trigonal RhNi2Te6 [#162]
functional: PBEsol+DMFT
electronic heat capacity coefficient γ: 10.161 mJ/(mol K²)

tetragonal Ru4CoAu4 [#139]
functional: PBEsol+DMFT
electronic heat capacity coefficient γ: 86.328 mJ/(mol K²)

cubic WCrFeAl [#216]
functional: PBEsol+DMFT
electronic heat capacity coefficient γ: 17.364 mJ/(mol K²)

tetragonal Ru5Ni [#123], on the lattice of Fe5Ni
functional: PBEsol+DMFT
electronic heat capacity coefficient γ: 18.120 mJ/(mol K²)

MnP-type RuP, at 8 GPa
functional: PBEsol+DMFT
electronic heat capacity coefficient γ: 3.748 mJ/(mol K²)

cubic FeAl [#221], +3% shear strain between [001] and [110]
functional: PBEsol+DMFT
electronic heat capacity coefficient γ: 11.232 mJ/(mol K²)

B20 MnGe
functional: PBEsol+DMFT
electronic heat capacity coefficient γ: 19.876 mJ/(mol K²)
observed: Sommerfeld coefficient = 16 mJ/(mol K²)

monoclinic Ta2MoCO2 [#6], on the lattice of Ta2MoCN2
functional: PBEsol+DMFT
electronic heat capacity coefficient γ: 14.076 mJ/(mol K²)

tetragonal RuPt [#123], (110)-oriented surface, 5.7 Å film
functional: PBEsol+DMFT
electronic heat capacity coefficient γ: 7.794 mJ/(mol K²)

CrIr5, (10-10) film, about 12 Å thick ({11-20} on the underlying hexagonal axes)
functional: PBEsol+DMFT
electronic heat capacity coefficient γ: 23.376 mJ/(mol K²)

hexagonal VSn [#191], +1% biaxial strain in the (10-10) plane
functional: PBEsol+DMFT
electronic heat capacity coefficient γ: 7.700 mJ/(mol K²)

tetragonal La2YNi2B2N3 [#139], (100)-oriented surface, 3.6 Å film
functional: PBEsol+DMFT
electronic heat capacity coefficient γ: 5.79 mJ/(mol K²)